Computed values

We ran r2SCAN on orthorhombic intermetallic LaRh [Cmcm] and found that its a-axis resistivity at 300 K is 32 μΩ-cm, its resistivity ρb at T = 300 K is 46 μΩ-cm and its resistivity ρc at T = 300 K is 20 μΩ-cm.
When tetragonal HfCoGe2 (hafnium cobalt germanide) [P4/nmm] is calculated with HSE06, the C44 is 108.3 GPa, the polycrystalline Poisson's ratio ν (Hill average) is 0.236, the longitudinal sound velocity vl (polycrystalline) is 5.145 km/s, the polycrystalline transverse sound velocity is 3.025 km/s and the elastic Debye temperature θD is 399.5 K.
We ran r²SCAN+rVV10 on rhombohedral Cs4Y3ScSe8 (cesium yttrium scandium selenide) [R-3m] and found that its ΔEf is -2.0 eV atom⁻¹.
When triclinic NiSe6Br2 [P-1] (at the lattice parameters of PdSe6Br2) is calculated with rVV10, the lowest zone-center optical phonon frequency (negative if imaginary) is 49.04 cm⁻¹.
When orthorhombic ScCoGe (scandium cobalt germanide) [Pnma] is calculated with r2SCAN, the DOS at the Fermi level is 0.29 per eV per atom.
We ran r2SCAN on K4MnNp3O12 [Im-3m] and found that its ΔEf is -2.7 eV atom⁻¹.
We ran r2SCAN on trigonal Sc3NS2 [P-3m1] and found that its hyperbolic bandwidth is 0.00 eV and its avg. Im ε_inter for λ from 800 to 2500 nm is 18.
We ran r²SCAN+rVV10 on orthorhombic InTe3 (indium telluride) [Cmcm] and found that its volume-normalised absorption cross-section of a small spherical particle in water over 400–700 nm is 17 μm²/μm³ and its volume-normalised absorption cross-section of a small spherical particle in water over 700–1350 nm is 3.5 μm²/μm³.
When rhombohedral YSc2AlN4 (yttrium scandium aluminum nitride) [R-3m] (biaxial ε∥ = -0.8%, (10-10) plane) is calculated with PBEsol (remark: doubtful: the gap is so narrow that the bands may be crossed or inverted), the calculated direct gap Eg,dir is 1.132 eV.
When tetragonal intermetallic ZrCuAl2 [P4/mmm] is calculated with r2SCAN, the L* is 72, the CIE a* is 1, the CIELAB b* (+ yellow, − blue) is -3 and the chroma C* is 3.
We ran r²SCAN shifted to the HSE06 gap on orthorhombic BaAg2TiO4 (barium silver titanium oxide) [I222] and found that its zero-frequency electronic refractive index is 2.11, its electronic dielectric constant is 4.44, its optical constant n at 589 nm is 2.18, its static electronic birefringence is 0.022, its Δn at 589 nm is 0.026 and its direct-transition absorption onset at α = 1 × 10⁴ cm⁻¹ is 3.51 eV.
When monoclinic MgPb2SnS4 (magnesium lead tin sulfide) [C2/m] is calculated with r2SCAN, the lowest zone-center optical phonon frequency (negative if imaginary) is 48.96 cm⁻¹.
We ran HSE06 on W_Ti substitutional defect at the C54 TiSi2(311)/Si(111) interface (at a coverage of 1.3 × 10¹⁴ atoms cm⁻²) (remark: a nearly equal site gives another shift; the contact is strongly strained; an idealized interface; the same calculation in r2SCAN failed its lab check) and found that its E_interface − E_bulk(C54-TiSi2) of the dopant is 0.16 eV.
We ran r²SCAN+rVV10 on monoclinic Na2CaCeTe4 (sodium calcium cerium telluride) [P2/m] and found that its b-axis electron effective mass is 14 m_0.
When trigonal NpAc3P2N8 [P-3m1] is calculated with r²SCAN shifted to the HSE06 gap, the calculated absorption onset energy minus bandgap is 0.56 eV, the direct-transition absorption onset at α = 10 × 10⁴ cm⁻¹ is 2.73 eV, the direct-transition absorption coefficient α(589 nm) is 0.12 per μm and the ideal solar conversion efficiency of a 0.5 micron thick PV cell without phonon-assisted absorption is 12.8 %.
We ran PET-OMat-S (machine-learned potential) on tetragonal intermetallic HfV2In4 [I4/mmm] and found that its volume is 20 A^3/atom.
When a dilute Al solute in Mo3Co2N [P4132] is calculated with r2SCAN (remark: it replaces Co), the heat of solution ΔH_sol at the solubility limit is 1.04 eV and the relaxation volume ΔV_rel is 1.9 Å³ per solute atom.
When rhombohedral intermetallic MgPt4CuAl2 [R-3m] is calculated with r2SCAN, the unscreened Drude plasma energy is 7.07 eV, the lowest unscreened intraband plasma energy over electric-field directions is 6.60 eV, the first (lowest) plasmon energy is 19.53 eV, the plasmonic figure of merit −ε′/ε″ at 633 nm is 0.60, the percentage of solar radiation absorbed by an opaque slab is 32 % and the T_vis of a 10 nm film is 38 %.
When the (110) surface of GdY15O24 [C2] (ending in Y3O6 over Y, from the bulk band edges) is calculated with HSE06, the conduction band minimum below the vacuum level is 0.2 eV.
We ran optPBE-vdW on trigonal Pt4VSe8Te2 [P3m1] and found that its volume is 23 A^3/atom.
When TlZnAlF6 [Imma] is calculated with HSE06, the calculated Eg (direct) is 6.77 eV, the calculated band gap with SOC is 6.40 eV and the calculated smallest same-k valence-to-conduction gap with SOC is 6.47 eV.
We ran r2SCAN on orthorhombic CsSc16N16 (cesium scandium nitride) [Cmmm] and found that its volume is 14 A^3/atom.
We ran LDA on cubic ordered Hf3Sn0.5Si0.5 [Pm-3] and found that its N(E) within ~0.2 eV of EF is 1.153 states/eV per atom.
We ran r²SCAN+rVV10 with HSE06 band edges on the cubic RbAu (110)/cubic RuGe (110) heterointerface and found that its barrier height for holes going from RbAu to RuGe is -0.294 eV and its barrier height for electrons going from RuGe to RbAu is -0.664 eV.
We ran r2SCAN on the (110) facet of tetragonal intermetallic Zr4AgZn [P4/mmm] (6.9 Å thick) and found that its average nearest-neighbour interatomic distance is 2.860 Å, its extent of the slab's atomic coordinates along the surface normal is 5.218 Å and its minimum atomic pair distance r_min is 2.756 Å.
When Y6Ir2Ga [Immm] is calculated with r2SCAN, the DOS at the Fermi level is 0.67 per eV per atom.
We ran r2SCAN on monoclinic intermetallic BaCaFe [P21/m] and found that its lowest zone-center optical phonon frequency (negative if imaginary) is 46.48 cm⁻¹.
We ran LDA on a sheet of InSeF [C2/m] (1 layer) and found that its cleavage energy Ecl is 0.2 J/m^2.
We ran LDA on hexagonal intermetallic AlSn [P-6m2] and found that its calculated bandgap energy is 0.0 eV.
When cubic ScNiSb (scandium nickel antimonide) [F-43m] is calculated with HSE06, the calculated bandgap energy is 0.6 eV. In experiments on it, the band gap is 0.38 eV (Arrhenius fit of resistivity).
We ran r²SCAN+U on monoclinic VOF [P2/m] and found that its ΔEf is -2.8 eV atom⁻¹.
We ran r²SCAN+rVV10 with HSE06 band edges on an As-site vacancy in rhombohedral In4HgAs4Se [R3m] (under growth conditions most conducive to the defect, on the 3a site at (0, 0, 0.05)) (remark: further charges may be stable) and found that its defect formation energy at the valence band maximum (q = +3) is 1.74 eV, its defect formation energy at the valence band maximum (q = +1) is 1.50 eV and its defect formation energy at the valence band maximum (q = 0) is 1.80 eV.